Simulation summary

r2SCAN+rVV10 run on Cs2NaBiBr6 (Fm-3m) finished: shear modulus G = 11 GPa, modulus of elasticity in tension = 28 GPa
DFT-r2SCAN run on BeOsKH₇ (P1) finished: magnetic moment per atom = 0.00 Bohr magnetons per atom
DFT-r2SCAN run on Sc₄AuCBi (Cmcm) finished: L* (CIELAB colour) = 73, redness (a*) = -5, colour coordinate b* = 3, CIELAB chroma C* = 6
DFT-r2SCAN run on Co2N (Pnnm) (remark: The state that began with all its spins parallel has moments of quite other sizes, and lies 28 meV per spin above this order in r2SCAN, which is far less than in the model. So its spins don't follow the model, and none of these values can be relied on) finished: Curie–Weiss temperature = -649 K
DFT-r2SCAN run on Ni₃Fe₂ (C2/m) finished: ρλ along the worst axis = 11.1 ×10⁻¹⁶ Ω m², current spin polarization = 77 %
r2SCAN+D3(BJ) run on As₂SSe₂ (R-3m), neutral As on the S site (AsS), 35-atom supercell, referenced to the pure elements (remark: doubtful: the cells may differ in a second way, such as a distortion that only some of them made, so their differences needn't come from the stated change) finished: defect formation enthalpy ΔH_f = 0.98 eV
DFT-r2SCAN run on Gd2ZrO5 (Cmcm), at 600 K finished: phonon frequency below which 50% of the heat is carried for a grain size of 100 nm = 70 1/cm, phonon frequency below which 90% of the heat is carried for a grain size of 100 nm = 258 1/cm
DFT-HSE06 run on YBi2RuO8 (Cmmm) finished: computed bandgap = 0.00 eV
DFT-r2SCAN run on NiRhPd₃ (Cm) finished: magnetic moment per atom = 0.68 Bohr magnetons per atom
r2SCAN+rVV10 with HSE06 band edges run on I4/mmm Ba4As2O(001) on R-3m NaYS2(0001), fit 2 finished: valence band offset ΔE_v (positive if lower in NaYS₂) = 2.89 eV, conduction band offset ΔE_c (positive if lower in NaYS₂) = 0.841 eV
G₀W₀@r2SCAN, before the exciton run on HoVO4 (I41/amd) (remark: 4f levels left out) finished: computed G0W0 band gap without excitonic effects = 5.20 eV
DFT-r2SCAN run on LaMnSi2 (Pnma) finished: magnetic moment per atom = 0.00 Bohr magnetons per atom; vs experiment: LaMnSi2 (Cmcm): saturation moment per atom 0.45 μB (powder, 4.2 K, magnetisation extrapolated to infinite field)
r2SCAN shifted to the HSE06 gap run on BiVO4 (C2) finished: energy at which direct absorption first reaches 1 per micrometre = 4.43 eV, computed absorption edge offset above E_g = 0.16 eV, energy at which direct absorption first reaches 10 per micrometre = 4.82 eV, direct absorption coefficient at 589 nm = 0.00 per μm, ideal solar conversion efficiency of a 0.5 micron thick PV cell without phonon-assisted absorption = 0.0 %
DFT-r2SCAN run on RuCaO₄ (I4₁/a) (remark: not the ground state) finished: computed bandgap = 0.44 eV
DFT-r2SCAN run on Al₂Pt₄PdY (I4/mmm) finished: volume = 15.8 Å³/atom
r2SCAN+rVV10 with HSE06 band edges run on cubic Rb₂TeCl₆(110)/tetragonal CuAlS₂(110) heterojunction finished: valence band offset ΔE_v (positive if lower in CuAlS₂) = -1.82 eV, conduction band offset ΔE_c (positive if lower in CuAlS₂) = -1.88 eV